We ran HSE12s on Zn8K4SrRb11Ge8 (space group Cm, No. 8) (remark: doubtful) and found that its calculated largest energy gap near the Fermi level is 0.433 eV.

When the neutral Vac_Al defect (site 3 of 3) in Al3Ga2As4Sb (space group Imm2, No. 44) (cell size N_atoms = 30) is calculated with DD-RSH-CAM, the calculated largest energy gap near the Fermi level is 1.200 eV and the calculated highest occupied to lowest unoccupied eigenvalue gap is 0.000 eV.

When chalcopyrite CdSiSb2 is calculated with DFT-HSE06, the calculated largest energy gap near the Fermi level is 0.883 eV and the calculated highest occupied to lowest unoccupied eigenvalue gap is 0.883 eV.

We ran r²SCAN+D3(BJ)-ATM on the Ru_Nb defect in lithium niobium oxide (LiNbO2) (space group P6_3/mmc, No. 194) (substituted fraction x = 1/8) and found that its calculated largest energy gap near the Fermi level is 0.921 eV and its calculated highest occupied to lowest unoccupied eigenvalue gap is 0.000 eV.

We ran DFT-HSE06 on the Fe_In defect (site 3 of 6) in In3PAs2 (space group Pm, No. 6) (doped with 4.17% iron) (remark: doubtful) and found that its calculated largest energy gap near the Fermi level is 0.926 eV and its calculated highest occupied to lowest unoccupied eigenvalue gap is 0.334 eV. Measurements on undoped In3PAs2 (alloy, F-43m) find a band gap of 0.7 eV (0 K, transmission edge and photoluminescence).

When Al3InPAs3 (space group P3m1, No. 156) is calculated with DFT-HSE06, the calculated largest energy gap near the Fermi level is 1.775 eV and the calculated highest occupied to lowest unoccupied eigenvalue gap is 1.775 eV.

When potassium rubidium uranium oxide (KRbU2O6) (space group Fm-3m, No. 225) is calculated with DFT-r2SCAN, the calculated largest energy gap near the Fermi level is 1.490 eV and the calculated highest occupied to lowest unoccupied eigenvalue gap is 1.238 eV.

When the neutral Vac_Cd defect (next to 1 Se and 3 Te) in Cd5SSeTe3 (space group Cm, No. 8) (cell size N_atoms = 30) is calculated with DFT-HSE06 (remark: doubtful: the moment doesn't fit the electron count, so bands are partly filled on this k-mesh), the calculated largest energy gap near the Fermi level is 0.609 eV, the calculated highest occupied to lowest unoccupied eigenvalue gap is 0.000 eV, the M_tot per cell is 1 μ_B and the largest atomic spin magnetic moment is 0.168 μ_B.

When the Cl_N defect in rocksalt YN (substituted fraction x = 1/16) is calculated with DFT-HSE06, the calculated largest energy gap near the Fermi level is 0.991 eV and the calculated highest occupied to lowest unoccupied eigenvalue gap is 0.000 eV. When undoped YN (Fm-3m) is measured, the band gap is 1.5 eV.

We ran rVV10 on the P_S defect (site 2 of 3) in indium sulfide (In2S3) (space group Pbam, No. 55) (substituted fraction x = 1/24) and found that its calculated largest energy gap near the Fermi level is 0.351 eV and its calculated highest occupied to lowest unoccupied eigenvalue gap is 0.351 eV. As measured, undoped In2S3 (β, I41/amd) has a band gap of 2.0 eV.

We ran GW (G0W0@r²SCAN) on In substituting for Al (6-fold site) in Bi2Al4O9 (space group Pbam) (1 in 8) and found that its calculated largest energy gap near the Fermi level is 4.597 eV and its calculated highest occupied to lowest unoccupied eigenvalue gap is 4.597 eV.

When Ba4SSe3 (space group Pmmm, No. 47) is calculated with DFT (LDA), the calculated largest energy gap near the Fermi level is 1.951 eV and the calculated highest occupied to lowest unoccupied eigenvalue gap is 1.951 eV.